Measured properties

| compound | volume of the conventional unit cell [Å³], lab-measured |
|---|---|
| C16H20CoO10 (P-1, 47 atoms per cell, 293 K, diffraction) | 423.2 |
| In4Se3 (Pnnm, 28 atoms per cell, powder X-ray diffraction) | 767.6 |
| SbBr3 (P212121, Z = 4, diffraction) | 550.2 |
| CdH9C4N3O6 (R-3c, hexagonal axes, 138 atoms per cell, 250 K, diffraction) | 1435 |
| PuIr2 (cubic Laves phase (MgCu2 type), Fd-3m, 24 atoms per cell) | 427.1 |
| Nb3Sn (Cr3Si type, Pm-3n, 8 atoms per cell, 75 at.% Nb) | 148 |
| EuBi2ClO4 (P4/mmm, 8 atoms per cell, diffraction) | 134.5 |
| BaLiB9O15 (R3c, hexagonal axes, 156 atoms per cell, 290 K, diffraction) | 1778 |
| C16H14CdN6S4 (P-1, 41 atoms per cell, 293 K, diffraction) | 525.6 |
| SrZrN2 (R-3m, hexagonal axes, 12 atoms per cell, powder X-ray diffraction) | 174.2 |
| MoIr3 (P63/mmc, 8 atoms per cell, diffraction) | 114.3 |
| Pd (Fm-3m, 4 atoms per cell, native mineral) | 58.85 |
| CaHI (PbFCl type, P4/nmm, 6 atoms per cell) | 147.3 |
| C5H5O2 (P-1, Z = 4, 100 K, diffraction) | 475.6 |
| CeNi2Ge2 (I4/mmm, Z = 2, X-ray diffraction) | 170 |
| Mg41Ce5 (Mg41Ce5 type, tI92, I4/m, Z = 2, X-ray diffraction) | 2278 |